Simulation summary

When the (100) surface of AgHg6InSi4O4F24 (space group C2) is calculated with r2SCAN, the surface energy is 0.3 J/m^2. We ran vdW-DF-C09 on Pb2CPNIBr (space group Pm) (remark: doubtful: it includes the strain energy of another functional's geometry) and found that its formation energy is -0.4 eV atom⁻¹. When NaNiH₃ (space group Pm-3m, no. 221) (at 600 K) is calculated with r2SCAN, the median heat-carrier MFP is 12 nm, the median group velocity of heat-carrying phonons is 3.3 km/s and the median lifetime of heat-carrying phonons is 3.7 ps. When valence-band holes in Ge₃TeSe₂ (space group P3m1, no. 156) is calculated with HSE06+SOC, the maximum S²σ/τ at 300 K for abs(S) ≥ 100 μV/K is 9.5 ×10¹⁰ W/(m K² s) and the maximum S²σ/τ at 600 K for abs(S) ≥ 100 μV/K is 42 ×10¹⁰ W/(m K² s). We ran r2SCAN on Cu₃Au₂Zn₃ (space group Pmmm, no. 47) and found that its (ρλ)_max (worst transport axis) is 8.39 ×10⁻¹⁶ Ω m². We ran vdW-DF-cx on the (100) CoPtPdNi surface (space group I-4m2, no. 119) (5.6 Å film) and found that its net magnetic moment μ is 0.9 μ_B/atom. When W₂SbAs₃O₁₂ (space group Pm, no. 6) is calculated with r2SCAN, the computed energy gap is 2.6 eV. We ran r2SCAN on the hafnium oxide–crystalline NiRh interface, with 2 interfacial O atoms per nm² (remark: a learned potential made the glass) and found that its work function of the separated electrode is 5.548 eV and its work of separation W_sep without relaxation is 1.709 J/m^2. We ran r²SCAN+rVV10 with HSE06 band edges on the Mo(Se) defect in 2H-MoSe₂ (space group P6₃/mmc, no. 194) and found that its no. of unpaired e⁻ (charge +1) is 1, its no. of unpaired e⁻ (charge 0) is 2 and its no. of unpaired e⁻ (charge -1) is 1. We ran r2SCAN on Zr₃Ir₂CuAl₃ (space group P-62m, no. 189) and found that its magnitude of C_Q(Cu) is 18.5 MHz, its highest nuclear quadrupole resonance frequency of copper is 9.26 MHz, its main component V_zz of the EFG tensor at Al is 1.52 ×10²¹ V/m², its EFG asymmetry (Al) is 0.93, its magnitude of C_Q(Al) is 5.38 MHz and its highest nuclear quadrupole resonance frequency of aluminum is 1.44 MHz. When Rb₄MgTi₄Te₉ (space group R3m, no. 160) (double counting: fixed, kelvin: 600) is calculated with PBEsol+DMFT at 600 K with a fixed double counting, the relative DMFT spectral weight of the magnetic ions at the poorer gap edge (taken as 0 for no gap or a gap set by a wide band) is 0.00 %. When Na₂CoTe₂F (space group P-3m1, no. 164) is calculated with r2SCAN, the Drude plasma frequency is 0.88 eV, the square root of the mean-square Fermi velocity is 1.89 ×10⁵ m/s, the ρ·λ is 129 ×10⁻¹⁶ Ω m², the ħω_p,min is 0.02 eV, the Drude plasma energy (maximum over directions) is 1.08 eV and the ρλ along the most favorable axis is 86.3 ×10⁻¹⁶ Ω m². We ran r²SCAN+U+rVV10 on TlFe2I8 (space group C2/m) and found that its energy above the convex hull is 107 meV/atom, its calculated density is 4.95 g cm⁻³ and its energy of formation including the spin-orbit interaction is -0.254 eV atom⁻¹. When CsSr₂Cl₅ (space group Immm, no. 71) (at 300 K) is calculated with r²SCAN+rVV10, the κ_L along a in a single 100 nm grain is 0.90 W/mK, the lattice thermal conductivity κ_L of an individual 100 nm crystallite along the b axis is 1.0 W/mK and the single-grain lattice thermal conductivity κ_l (c axis, 100 nm grain) is 0.75 W/mK. When ordered ZnS₀.₂₅Te₀.₇₅ (space group Pmm2, no. 25) is calculated with evGW@r²SCAN, the computed energy gap is 2.3 eV. When MgZn₂O₃ (space group R3m, no. 160) is calculated with G0W0 with spin-orbit coupling, the computed energy gap is 3.6 eV. Experimentally, MgZn2O3 (alloy, P63mc) has a band gap of 3.99 eV (film, optical transmission).